We ran r²SCAN on Hf3ZrRu4 [No. 47] and found that its density of states at the Fermi energy including spin-orbit interaction is 0.18 per eV per atom and its cohesive energy per atom with spin-orbit coupling (SOC) is 6.84 eV per atom.
When Hg4Se3Te [R3m] is calculated with OFR2, the volume is 30.5 Å3/atom.
We ran PBEsol on Ta2Nb2CN [No. 156] and found that its ΔHf is -0.80 eV per atom.
When SnGeSSe [Pm] is calculated with LDA, the calculated lowest direct bandgap is 0.611 eV.
We ran HSE06 on InAsO4 [No. 88] and found that its calculated minimum vertical gap between the valence and conduction bands is 3.45 eV and its calculated Eg (with SOC) is 3.43 eV.
We ran r²SCAN on ε-Mg23Al30 and found that its ΔHf is -0.01 eV per atom.
We ran HSE06 with spin–orbit coupling on electrons in Cu2CdSiTe2S2 [Fmm2] and found that its maximum power factor per unit relaxation time (PF/τ) at 300 K is 3.6 ×10¹⁰ W/(m K² s), its maximum power factor per unit relaxation time (PF/τ) at 600 K is 11 ×10¹⁰ W/(m K² s) and its maximum power factor per unit relaxation time (PF/τ) at 900 K is 22 ×10¹⁰ W/(m K² s).
We ran PBE on Nb3Ir [No. 223] and found that its volume is 17.2 Å3/atom. Experimentally, it has a volume of 16.89 Å³/atom (diffraction).